Calculated properties

Q: What does r2SCAN+rVV10 give for Zn2SiSe4 (I-4)?
A: The density is 4.93 g/cm³, the energy above competing phases is 13 meV/atom and the cohesive energy is 3.39 eV/atom.

In the lab, SrC2 (I4/mmm) shows a volume of 19.09 Å³/atom (diffraction).
Q: What does GGA-PBE give for tetragonal SrC2 (I4/mmm)?
A: The volume is 20 Å³/atom.

Q: What does r2SCAN+rVV10 give for KNaTe2 (Pmma)?
A: The density is 4.00 g/cm³, the energy above competing phases is 60 meV/atom and the cohesive energy is 2.66 eV/atom.

Q: What does HSE give for Ba2ZrO3(TeO3) (R3)?
A: The energy of formation is -2.5 eV/atom.

Q: What does r²SCAN give for LaVO2N (Pna21)?
A: The density is 6.47 g/cm³ and the cohesive energy is 6.45 eV/atom.

Q: What does GGA-PBE give for iodine (I) (I41/amd)?
A: The net moment is 0.0 μB/atom.

Task: estimate the r²SCAN result for TiVS2 (P63/mmc).
Answer: largest atomic moment 2.06 μB, magnetisation 0.00 T, size of the spin polarisation at Fermi level 0.0 % and lead of parallel spins over the best other order -421.2 meV per magnetic atom

Task: estimate the HSE result for K2Cu2HfSe4 (C2/m).
Answer: computed band gap 0.7 eV